DFT results

hybrid DFT (HSE06) gives a configurationally random alloy of GaTeS (S fraction 0.25) (No. 194) a calculated band gap with spin-orbit coupling of 1.26 eV, a calculated least direct gap of 1.62 eV and a calculated gap bowing of -0.40 eV.

As measured, RbCO2N4 (C2/c) has a volume of 13.92 Å³/atom (153 K, diffraction). DFT (r2SCAN) predicts that RbCO$_{2}$N$_{4}$ (No. 15) has a volume of 14.2 Å³/atom.

DFT (r2SCAN) gives the Sr-In-Al compound SrInAl (No. 62) an interband ε2 (3 eV) of 17 and an interband ε2 (5 eV) of 3.5.

DFT (r2SCAN) gives La$_{3}$NS$_{3}$ (No. 62) a vibrational free energy (50 K) of 36 meV/atom, a vibrational free energy (100 K) of 32 meV/atom, a vibrational free energy (200 K) of 14 meV/atom, a vibrational free energy (298 K) of -14 meV/atom, a vibrational free energy (600 K) of -142 meV/atom and a vibrational free energy (1000 K) of -371 meV/atom.

r2SCAN+U gives CoGaCr2O6 (R3) a log moment slope with log volume of 1.08 and a hydrostatic bulk modulus of 227 GPa.

DFT (r2SCAN) predicts that LaCoIr2Al4 (R-3m) has a volume of 16.9 Å³/atom.

DFT (r2SCAN) predicts that Na2Lu2B2TeO10 (P21/c) has an energy above hull of 0.0 meV/atom, a cohesive energy of 5.80 eV/atom, a density of 5.91 g/cm³ and a formation energy with spin-orbit coupling of -2.623 eV/atom.

DFT (r2SCAN) predicts that amorphous Fe68B12Nb12Co8 (remark: a learned potential made the glass) has a harmonic heat capacity (500 K) of 0.432 J/(g K) and a harmonic heat capacity (600 K) of 0.438 J/(g K).

r2SCAN shifted to the HSE06 gap predicts that RbNpGeO5 (C2/c) has a refractive index at long wavelengths of 1.87, an electronic permittivity of 3.51, a refractive index at 589 nm of 1.92, a birefringence at long wavelengths of 0.086, a birefringence at 589 nm of 0.091 and a Abbe number of 25.

r2SCAN + SOC predicts that holes in Cu2InAlSeS3 (P1) (remark: The undoped crystal's own electrons and holes change the coefficient by 10 μV/K or more up to 10¹⁸ per cm³ at 900 K, and the second set's often at heavier doping and lower temperature too. Those values hang on the gap, and on giving electrons and holes the same relaxation time. r2SCAN usually makes a gap too narrow. HSE06 gives these bands a gap of 1.87 eV) has a Seebeck coefficient at 300 K (doping 1e+18 per cm³) of 575 μV/K, a Seebeck coefficient at 300 K (doping 1e+19 per cm³) of 379 μV/K, a Seebeck coefficient at 300 K (doping 1e+20 per cm³) of 203 μV/K and a Seebeck coefficient at 300 K (doping 1e+21 per cm³) of 98 μV/K.

DFT (r2SCAN) gives the Ba-La-Cu-Au compound Ba$_{2}$La$_{2}$Cu$_{5}$Au (No. 164) an energy of formation of -0.26 eV/atom.

r2SCAN shifted to the HSE06 gap predicts that marcasite ruthenium diphosphide has a calculated onset above band gap of 0.74 eV, an onset of direct absorption at 10 per μm of 2.23 eV, a direct absorption at 589 nm of 6.5 per μm and an efficiency of an ideal solar cell 0.5 μm thick by direct absorption of 13.4 %.

MS2 gives BaSrCa$_{4}$P$_{2}$As$_{2}$ (No. 107) (lattice parameters set to BaSrCa$_{4}$P$_{2}$Sb$_{2}$ values) a calculated smallest direct gap of 1.843 eV.

r2SCAN+rVV10 with HSE06 band edges predicts that the SnO2-terminated cubic perovskite-type BaSnO$_{3}$(001)/Ir(111) interface has an electron barrier of 0.25 eV.

PBEsol + SOC predicts that calcium iridium germanide (CaIrGe$_{3}$) (No. 107) has a phonon-limited resistivity at 300 K of 33.0 μΩ cm.

DFT (r2SCAN) predicts that the (100) face of lithium copper silicide (LiCu$_{2}$Si) (No. 225) (terminated by 2 Cu over LiSi) has a work function of 4.28 eV.

DFT (r2SCAN) gives barium gold silicide (BaAu$_{2}$Si) (No. 122) a permittivity at 633 nm (ε1) of -2.9 and a permittivity at 633 nm (ε2) of 9.2.

r2SCAN+rVV10 gives Fm-3m Au(111) on I-42m Cu2HgGeS4(110) (remark: this method failed a lab check: work of separation) a work of separation of 1.09 J/m².

r2SCAN+U predicts that iron indium oxide (FeInO$_{3}$) (No. 62) has an energy of formation of -1.76 eV/atom.

DFT (r2SCAN) predicts that strontium nickel gold nitride (Sr$_{2}$NiAuN) (No. 123) has an electrons per atom (filled shells, Ni 3d) of 8.7, a band centre from the Fermi level (filled shells, Ni 3d) of -2.21 eV, an electrons per atom (filled shells, Au 5d) of 9.9, a band centre from the Fermi level (filled shells, Au 5d) of -4.86 eV, an electrons per atom (filled shells, N 2p) of 4.5 and a band centre from the Fermi level (filled shells, N 2p) of -4.00 eV.

MACE-MPA-0 (machine-learned potential) gives the Ti-Rh-Cu compound TiRhCu$_{2}$ (No. 139) a lowest optical phonon at the zone centre (negative if imaginary) of 152.4 cm⁻¹.

DFT (r2SCAN) predicts that the Hf-Au compound HfAu$_{2}$ (No. 191) (remark: doubtful) has a lowest optical phonon at the zone centre (negative if imaginary) of 54.58 cm⁻¹.

DFT (r2SCAN) gives the La-Ru-Ag compound La$_{2}$RuAg (No. 38) a field gradient Vzz (Ru) of 4.78 ×10²¹ V/m², a field gradient's asymmetry (Ru) of 0.97, a quadrupole coupling size (Ru) of 53.1 MHz, a highest NQR line (Ru) of 14.1 MHz, a field gradient Vzz (Ag) of 8.63 ×10²¹ V/m² and a field gradient's asymmetry (Ag) of 0.61.

DFT (r2SCAN) predicts that Ta2Mo3 (I4/mmm) (remark: metallic, and in good metals electrons carry most of the heat) has an electronic thermal conductivity by Wiedemann Franz at 300 K of 130 W/(m K), a bulk over shear modulus of 2.47, a longitudinal sound speed of 5.39 km/s, a transverse sound speed of 2.76 km/s, a mean sound speed of 3.10 km/s, a Debye temperature of 363 K and a minimum lattice thermal conductivity of 0.94 W/(m K).